First-principles data

La2ICl5 in Pm was studied in r2SCAN+rVV10 shifted to the HSE06 gap, where its refractive index n (λ → ∞) equals 1.97, its high-frequency relative permittivity equals 3.89, its index of refraction n for 589 nm light equals 2.02, its long-wavelength birefringence equals 0.050, its birefringence at 589 nm equals 0.056 and its Abbe coefficient equals 29. PdTiO4 in Cmmm, No. 65 (calculated at 600 K) was studied in r²SCAN, where its cubic anharmonic force as a percentage of the harmonic force at classical thermal displacements equals 19, its 100 × τ_4ph⁻¹/τ_total⁻¹ for heat-carrying modes equals 17 and its percentage of κ_lat carried by phonon coherences equals 8. Within r²SCAN, BaPt2Sb2 in P4/nmm, No. 129 is found to have a density of electronic states at εF of 0.55 per eV per atom. Within r2SCAN+rVV10, NH4ScF4 in Pnma, No. 62 is found to have an in-plane me* of 1.6 m_e, a DOS effective mass md* of the conduction band of 4.6 m_e, a Nc at 300 K of 2.4e+20 cm^-3, an energy distance from the lowest conduction band to the next of 0.00 eV, a hole mass of 13 m_e and an in-plane effective mass of holes of 9.3 m_e. Co14NiPd in Amm2, No. 38 was studied in r²SCAN, where its Co 3d partial density of states at the Fermi level per eV per Co atom equals 0.76, its Ni 3d partial density of states at the Fermi level per eV per Ni atom equals 0.55 and its Pd 4d partial density of states at the Fermi level per eV per Pd atom equals 0.23. Within r2SCAN with HSE06 band edges, a Ga vacancy in CuAu-I Ga0.5Al0.5As (remark: further charges may be stable) is found to have a trap level Et − Ev (+/-) of 0.58 eV, a trap depth Ec − Et (+/-) of 1.27 eV, a trap level Et − Ev (-/2-) of 0.60 eV, a trap depth Ec − Et (-/2-) of 1.25 eV, a trap level Et − Ev (2-/3-) of 1.16 eV and a trap depth Ec − Et (2-/3-) of 0.68 eV. Ni0.63Al0.29Ta0.08 amorphous alloy was studied in r²SCAN (remark: a learned potential made the glass; some cells are partly ordered), where its harmonic vibrational heat capacity per unit mass at 100 K equals 0.215 J/(g K), its harmonic vibrational heat capacity per unit mass at 150 K equals 0.296 J/(g K), its harmonic vibrational heat capacity per unit mass at 200 K equals 0.340 J/(g K), its harmonic vibrational heat capacity per unit mass at 250 K equals 0.365 J/(g K), its harmonic vibrational heat capacity per unit mass at 300 K equals 0.380 J/(g K) and its harmonic vibrational heat capacity per unit mass at 400 K equals 0.397 J/(g K). K2Be2Si6O15 in Cmc21, No. 36 was studied in HSE, where its computed minimum vertical gap between the valence and conduction bands equals 6.85 eV and its computed band gap with SOC equals 6.65 eV. Sc6AsN5 in P31m was studied in GGA-PBEsol, where its static εr equals 15.7. ilmenite-type TiSnO3 in R-3, No. 148 was studied in r2SCAN+rVV10, where its electron occupation of the 3d subshell per titanium atom equals 1.9, its Ti 3d-band center vs. VBM (occupied states) equals -5.09 eV, its electron occupation of the 5s subshell per tin atom equals 1.5, its Sn 5s-band center vs. VBM (occupied states) equals -4.93 eV, its electron occupation of the 5p subshell per tin atom equals 1.1 and its Sn 5p-band center vs. VBM (occupied states) equals -3.97 eV. zinc blende BeO was studied in HSE, where its computed minimum vertical gap between the valence and conduction bands equals 9.57 eV. As measured, BeO (P63mc) has a band gap of 10.59 eV (ground-state structure, not zinc-blende; at Γ). Y4In2O in P21/m was studied in r²SCAN, where its elastic constant C11 equals 106 GPa, its elastic constant C12 equals 24.1 GPa, its elastic constant C13 equals 37.5 GPa, its elastic constant C22 equals 104 GPa, its elastic constant C23 equals 35.0 GPa and its elastic constant C33 equals 123 GPa. Within PBEsol+DMFT, Mn3Si in Fm-3m (-3.6% uniaxial strain along [001]) is found to have a computed band gap of 0.00 eV. Experiment gives unstrained Mn3Si (Fm-3m) a band gap of 0 eV (metallic, no gap). Within r2SCAN+U shifted to the HSE06 gap, Fe12O13 in P1, No. 1 is found to have an index of refraction at 67° to the a-axis for a wavelength of 589 nm of 2.35, an index of refraction at 24° to the a-axis for a wavelength of 589 nm of 2.59 and a principal index of refraction at λ = 589 nm with vibration direction 32° from c of 2.65. Ag2FeSiS4 in Pc (at 300 K) was studied in r²SCAN, where its phonon thermal conductivity in the a direction inside one 100 nm grain equals 0.55 W m⁻¹ K⁻¹, its phonon thermal conductivity in the b direction inside one 100 nm grain equals 0.45 W m⁻¹ K⁻¹ and its κL along c in a single 100 nm grain equals 0.51 W m⁻¹ K⁻¹. The (110) face of rock salt SrTe (top layer a half layer of SrTe, then SrTe, from the bulk band edges) was studied in HSE, where its E_vac − E_CBM equals 2.48 eV. Experiment gives SrTe (Fm-3m) a surface electron affinity of 2.4 eV (temperature dependence of conductivity and thermionic emission). Within r2SCAN+SOC, Ru2As3P in Pm (remark: The undoped crystal's own electrons and holes change the coefficient by 10 μV/K or more up to 10¹⁸ per cm³ at 600 K and up to 10²⁰ at 900 K, and the second set's often at heavier doping and lower temperature too. Those values hang on the gap, and on giving electrons and holes the same relaxation time. r2SCAN usually makes a gap too narrow. HSE06 gives these bands a gap of 0.84 eV) is found to have an intrinsic Seebeck coefficient at 300 K with DOS scattering of 651 μV K⁻¹, an intrinsic Seebeck coefficient at 600 K with DOS scattering of 228 μV K⁻¹ and an intrinsic Seebeck coefficient at 900 K with DOS scattering of 45 μV K⁻¹. Sr2Sc2O5 in Immm, No. 71 was studied in r²SCAN, where its net spin moment equals 0.00 μB per atom. Sc4HfZn5 in P4/mmm, No. 123 was studied in r²SCAN, where its absorption cross section per particle volume (C_abs/V) for a small sphere immersed in water, 400 to 700 nm equals 16 μm²/μm³ and its absorption cross section per particle volume (C_abs/V) for a small sphere immersed in water, 700 to 1350 nm equals 5.4 μm²/μm³. Within PET-OMat-S (machine-learned potential), Li2O in Pnma (-0.5% uniaxial strain along [010]) is found to have an atomic volume of 7.8 Å³/atom. In the lab, unstrained Li2O (Fm-3m) shows a volume of 8.26 Å³/atom (diffraction). Within r²SCAN, La4Mg3Co2 in P2/m, No. 10 is found to have a La 5d partial density of states at the Fermi level per eV per La atom of 1.04, a La 4f partial density of states at the Fermi level per eV per La atom of 0.10 and a Co 3d partial density of states at the Fermi level per eV per Co atom of 0.47. ordered In0.6Ga0.4P0.2As0.8 in Cm, No. 8 was studied in r²SCAN, where its atomic volume equals 25.5 Å³/atom. CsLa(SeO4)2 in P-3, No. 147 was studied in r2SCAN shifted to the HSE06 gap, where its ordinary refractive index at 589 nm equals 1.62 and its refractive index nc at 589 nm equals 1.65. CaB3O5(OH) in Pna21, No. 33 was studied in r2SCAN shifted to the HSE06 gap, where its threshold energy for direct absorption of 1 per micrometer equals 8.01 eV, its computed absorption onset relative to the band gap equals 0.46 eV, its threshold energy for direct absorption of 10 per micrometer equals 8.51 eV, its 589 nm absorption coefficient due to k-conserving transitions equals 0.00 per μm and its theoretical maximum power conversion efficiency of a 0.5 μm thick solar cell from direct absorption equals 0.0 %. La2ZrO5 in Pnma, No. 62 was studied in r²SCAN, where its energy separation between the two highest valence bands equals 0.00 eV. Within r2SCAN+rVV10, C11H16N2O4S in P21, No. 4 is found to have an energy above the hull (EAH) of 215 meV/atom, a cohesive energy (E_coh) of 4.58 eV atom⁻¹ and a ρ of 1.43 g/cc. Within r2SCAN+SOC, α-As2Se3 is found to have a σ/τ in the direction of maximum conductivity at zero doping and T = 900 K of 0.0019 ×10¹⁸ per Ω m s, a relaxation-time-normalized conductivity at 900 K (undoped, second-highest principal value) of 0.0013 ×10¹⁸ per Ω m s and an undoped electrical conductivity over relaxation time along the third principal axis at 900 K of 0.00071 ×10¹⁸ per Ω m s. Within r2SCAN with hybrid band edges, the interface between a-Er2Si2O7 and 4H-SiC (remark: a learned potential made the glass; this method failed a lab check: barrier for electrons; 4f levels left out) is found to have a conduction band offset (Er2Si2O7 minus 4H-SiC) of 1.76 eV. ordered Ga2.5Al0.5NP2 in P3m1, No. 156 was studied in SG4, where its atomic volume equals 17.0 Å³/atom. Within r2SCAN+rVV10, K3SmAs2S8 in C2/c is found to have an elastic constant C11 of 38.3 GPa, an elastic constant C12 of 11.9 GPa, an elastic constant C13 of 16.3 GPa, an elastic constant C22 of 28.2 GPa, an elastic constant C23 of 9.6 GPa and an elastic constant C33 of 44.2 GPa. The (110) face of In6HgTe4 in P-1, No. 2 (8.1 Å slab) was studied in r²SCAN, where its E_vac − E_CBM equals 3.99 eV. Within HSE, Cu2MgSe2 in Pnnm is found to have a computed minimum vertical gap between the valence and conduction bands of 1.12 eV and a computed band gap with SOC of 1.08 eV.